Task: estimate the r2SCAN result for M'-YTaO4 (P2/c).
Answer: bulk elastic modulus 157 GPa

Q: What does HSE06 give for vacancy-mediated Cl diffusion on the O sublattice in MgO (q=+3)?
A: The three-dimensional migration energy is 2.07 eV and the energy at the top of the highest solute-atom jump is 2.07 eV.

Task: estimate the rVV10 result for Te2O3F2 (P-1, triclinic) (+2% biaxial strain in the (001) plane, other dimensions held).
Answer: lowest zone-centre optic mode frequency (negative when imaginary) 66.47 cm⁻¹

Q: What does r²SCAN+rVV10 give for Ra3Bi2O (Cmcm)?
A: The formation energy per atom is -1.49 eV atom⁻¹.

Q: What does PET-OMat-S (machine-learned potential) give for Ir4CoPtNi2 (P-4m2, tetragonal) (2 + 2 superlattice)?
A: The formation energy per atom is 0.01 eV atom⁻¹.

Q: What does r2SCAN give for Ba4Pt3O9 (P1, triclinic)?
A: The shear modulus μ is 41.2 GPa, the Young's modulus is 109 GPa, the ν is 0.32, the density is 8.33 g/cc, the bulk modulus of elasticity is 99.7 GPa and the AU is 0.27.

Q: What does an optimally tuned hybrid (PBE-based, with a spin-orbit correction) give for MgCdZn2P4 (P21, monoclinic)?
A: The calculated difference between the minimum direct gap and the fundamental gap with the optimally tuned hybrid functional is 0.22 eV.

Task: estimate the r2SCAN result for the (10-14) surface of U2SbTe (R-3m).
Answer: r²SCAN ΔE_ads(N) -0.56 eV

Q: What does r²SCAN+rVV10 give for Y2Te3 (Fddd, orthorhombic)?
A: The lattice thermal conductivity κa at 300 K from r2SCAN BTE calculations is 2.82 W/(m·K), the BTE-calculated b-direction phonon thermal conductivity κph at 300 K in r2SCAN is 3.12 W/(m·K), the c-axis lattice thermal conductivity at 300 K from the Boltzmann transport equation with r2SCAN is 2.76 W/(m·K), the MFP below which phonons contribute 50% of κ_lat at 300 K (r²SCAN, BTE) is 73.6 nm, the lattice contribution to the thermal conductivity at 300 K (directional average, single isotope per element, r2SCAN + BTE) is 2.93 W/(m·K) and the four-phonon scattering fraction for heat-carrying modes at 300 K from the Boltzmann transport equation with r2SCAN is 5.1 %.

Task: estimate the r²SCAN+rVV10 result for Os (0001) in contact with MgTiO3 (10−14) (remark: this method failed a lab check: a work of adhesion's change between two substrates).
Answer: reversible work per unit area to separate the interface into two free surfaces 1.50 J m-2, Wad (capped at 2γ_metal) 1.50 J m-2 and contact angle 126 deg

Q: What does r2SCAN give for a neutral S vacancy in RuPS (P21/c) (S-rich)?
A: The ΔM_tot is 0.0 μ_B.

In experiments on Bi2Te3 (R-3m), the highest zone-centre phonon is 137.6 cm⁻¹ (4 K, Raman scattering).
Task: estimate the PBEsol result for Bi2Te3 (R-3c) (remark: without LO-TO splitting).
Answer: top zone-centre optical mode 125 cm⁻¹